When CaAg2Te2 (space group P-3m1, trigonal) is calculated with vdW-DF3-opt2, the Hill-averaged shear modulus GH is 14.94 GPa, the Young's modulus E in the Hill approximation is 40.58 GPa, the elastic constant C11 is 71.19 GPa, the elastic constant C12 is 38.82 GPa and the elastic constant C13 is 34.64 GPa.
When Sb-121 Moessbauer spectrometry of Y10IrSb5 (space group Pmc21, orthorhombic) is calculated with r²SCAN+rVV10, the average isomer shift relative to InSb is 1.75 mm/s.
We ran DFT (r2SCAN) on hafnon (HfSiO4) and found that its clamped-ion permittivity ε∞ computed with the r2SCAN functional is 3.71. Experimentally, HfSiO4 (phase not stated) has an electronic permittivity of 3.8.
We ran r²SCAN+SOC on Al3VC2P2 (space group P-3m1) (remark: doubtful: it includes the strain energy of another functional's geometry) and found that its ΔEf is -0.22 eV/atom.
When ZnSe (space group Pmmn, orthorhombic) is calculated with PET-OMAD-S (machine-learned potential), the average volume per atom is 24.4 A^3/atom. As measured, ZnSe (F-43m) has a volume of 22.76 Å³/atom (diffraction).
We ran r²SCAN+rVV10 on CsNdTe2 (space group R-3m, rhombohedral) and found that its rigidity modulus is 17.0 GPa, its elastic modulus (E) is 42.7 GPa, its Poisson's coefficient ν is 0.26, its ρ is 5.38 g/cm3, its bulk modulus B is 29.4 GPa and its elastic anisotropy (universal index) is 1.2.
We ran DFT (r2SCAN) on CaPd4In (space group F-43m) and found that its 4d-projected electron count per Pd site in the occupied bands is 9.4, its Pd 4d-band center vs. EF (occupied states) is -2.75 eV, its 5s-projected electron count per In site in the occupied bands is 1.4, its In 5s-band center vs. EF (occupied states) is -5.20 eV, its 5p-projected electron count per In site in the occupied bands is 2.0 and its In 5p-band center vs. EF (occupied states) is -3.19 eV.
When Y2InC (space group R-3m) is calculated with DFT (r2SCAN), the average atomic basin volume of yttrium from Bader analysis is 16.3 Å³, the average atomic basin volume of indium from Bader analysis is 38.6 Å³ and the average atomic basin volume of carbon from Bader analysis is 20.3 Å³.
When CuB2C8N8 (space group C2/m, monoclinic) is calculated with hybrid DFT (HSE06), the largest sphere-integrated Cu moment magnitude is 0.80 μB.
We ran DFT (r2SCAN) on Zr3RhIr2 (space group Immm, orthorhombic) and found that its ΔEf is -0.97 eV/atom.
We ran DFT (r2SCAN) on Y3Co4B4N3 (space group I4/mmm) and found that its ΔEf is -0.99 eV/atom.
We ran DFT (r2SCAN) on Zn2Ni3Si (space group R-3m, rhombohedral) and found that its ρ is 7.756 g/cm3, its mean nearest-neighbour (NN) spacing is 2.356 Å, its lattice constant a is 4.854 Å, its lattice constant c is 10.54 Å and its average of the 16 shortest interatomic distances from the Zn site is 2.772 Å.
When LiAlSe2 (space group I-42d, tetragonal) is calculated with hybrid DFT (HSE06), the calculated minimum direct band gap is 3.97 eV and the calculated Eg^SOC is 3.87 eV. In the lab, LiAlSe2 (Pna21) shows a band gap of 3.6 eV (powder, optical band gap).
We ran r²SCAN+rVV10 on PbAl2Cl8 (space group C2/c, monoclinic) and found that its 6s-projected electron count per Pb site in the occupied bands is 2.0, its DOS-weighted average of E − E_VBM over occupied Pb 6s states is -5.86 eV, its 6p-projected electron count per Pb site in the occupied bands is 1.1, its 3p-projected electron count per Al site in the occupied bands is 1.5, its 3p-projected electron count per Cl site in the occupied bands is 5.4 and its DOS-weighted average of E − E_VBM over occupied Cl 3p states is -1.60 eV.
When Zn2CoMnO4 (space group Pm, monoclinic) is calculated with r²SCAN+U, the E(lowest collinear) − E(spin spiral) is 1.8 meV per magnetic atom, the magnitude of the spin-spiral wave vector q is 449 ° per nm, the spin-spiral period length 2π/q is 8 Å and the angular deviation δθ from collinearity for the nearest twisted spin pair in the magnetic spiral is 73 degrees.
When Tm2Rh3Ge5 (space group C2/c, monoclinic) is calculated with DFT (r2SCAN), the rigidity modulus is 29.9 GPa, the elastic modulus (E) is 83.9 GPa, the Poisson's coefficient ν is 0.40, the ρ is 9.63 g/cm3, the bulk modulus B is 138 GPa and the elastic anisotropy (universal index) is 8.0.